Computed values

Within DFT-PBEsol, ZnTe (biaxially strained by +1% in the (001) plane) is found to have an electron effective mass m* of 0.08 m₀. In experiments on unstrained ZnTe (F-43m), the electron mass is 0.13 m_e.
HfGeO4 in I41md was studied in DFT-PBE, where its electron effective mass m* equals 0.33 m₀.
tetragonal GaB2N2P in I-4m2, No. 119 was studied in DFT-PBE (remark: doubtful), where its electron effective mass m* equals 0.42 m₀.
Within PBE+D3(BJ), tetragonal Ba2ZnN2 in I4/mmm, No. 139 is found to have an electron effective mass m* of 0.85 m₀.
trigonal YScGaN3 in P3m1, No. 156 was studied in mBJ, where its electron effective mass m* equals 0.46 m₀.
Within DFT (LDA), beta-SrCN2 in R-3m, No. 166 (biaxially strained by +1.6% in the (0001) plane) is found to have an electron effective mass m* of 0.58 m₀.
monoclinic KAg3Se2 in C2/m, No. 12 was studied in r²SCAN+rVV10, where its electron effective mass m* equals 0.16 m₀.
tetragonal YScInN3 in I4mm, No. 107 was studied in DFT-PBEsol, where its electron effective mass m* equals 0.27 m₀.
Within rSCAN, β-Li3N in P63/mmc is found to have an electron effective mass m* of 0.36 m₀.
Within AM05, orthorhombic RbCaBr2I in Pmma, No. 51 is found to have an electron effective mass m* of 0.34 m₀.
YSc3In4O12 in R3 was studied in DFT-PBE, where its electron effective mass m* equals 0.39 m₀.
Within revPBE+D3(BJ), rhombohedral GaInN2 in R3m, No. 160 (remark: doubtful: the gap is so narrow that the bands may be inverted) is found to have an electron effective mass m* of 0.04 m₀.
Within r²SCAN+rVV10, Cs2AgAuCl6 in I4/mmm is found to have an electron effective mass m* of 0.40 m₀.
Bi2O2Se in I4/mmm (+1.5% biaxial strain in the (001) plane) was studied in PBE+D4, where its electron effective mass m* equals 0.15 m₀. When unstrained Bi2O2Se (body-centred tetragonal, I4/mmm) is measured, the electron mass is 0.14 m_e (single crystal, in the basal plane, 10 K, ARPES).
monoclinic GaPSeS3 in P21/c, No. 14 was studied in r²SCAN+rVV10, where its electron effective mass m* equals 1.30 m₀.
Within GFN1-xTB (tight binding), Cu2ICl in P-4m2 is found to have an electron effective mass m* of 0.28 m₀.
orthorhombic W2MoO9 in Cmmm, No. 65 was studied in DFT-PBE (remark: doubtful), where its electron effective mass m* equals 0.23 m₀.
Within DFT-PBE, bixbyite Sc2O3 is found to have an electron effective mass m* of 1.14 m₀.
stishovite (SiO2) (2 GPa) was studied in DFT-r2SCAN, where its electron effective mass m* equals 0.45 m₀. In the lab, SiO2 (amorphous) shows an electron mass of 0.5 m_e (film, tunnelling effective mass, thermally grown thin oxide, Fowler-Nordheim tunnelling).
BN in F-43m (+2% biaxial strain in the (001) plane) was studied in GLLB-SC, where its electron effective mass m* equals 0.40 m₀.
Within DFT-r2SCAN, tetragonal LuOI in P4/nmm, No. 129 is found to have an electron effective mass m* of 2.00 m₀.
rutile GeO2 in P42/mnm (at 12 GPa) was studied in DFT-PBE, where its electron effective mass m* equals 0.24 m₀.
HfSiC2 in P3m1 was studied in DFT-r2SCAN, where its electron effective mass m* equals 0.35 m₀.
tetragonal MgZnO2 in P-4m2, No. 115 was studied in PBE+rVV10L, where its electron effective mass m* equals 0.26 m₀.
27R-SiC (biaxially strained by +1.2% in the (0001) plane) was studied in GFN1-xTB (tight binding), where its electron effective mass m* equals 0.58 m₀. As measured, unstrained SiC (phase not stated) has an electron mass of 0.6 m_e (mean value).
CuAu-type InGaP2 was studied in rSCAN, where its electron effective mass m* equals 0.11 m₀. Experimentally, InGaP2 (alloy, F-43m) has an electron mass of 0.092 m_e (film, optically detected cyclotron resonance).
Within PW91, orthorhombic PbSrHfTiO6 in Pmm2, No. 25 (remark: doubtful) is found to have an electron effective mass m* of 0.80 m₀.
Within DFT-r2SCAN, rocksalt SrS in Fm-3m, No. 225 is found to have an electron effective mass m* of 0.42 m₀.
Within DFT-PBEsol, rocksalt RbI (4 GPa) is found to have an electron effective mass m* of 0.48 m₀. In experiments on RbI (Fm-3m) at ambient pressure, the electron mass is 0.72 m_e (polaron mass, low temperature, cyclotron resonance).
Within r²SCAN+rVV10, PbCN2 in C2/m is found to have an electron effective mass m* of 0.58 m₀.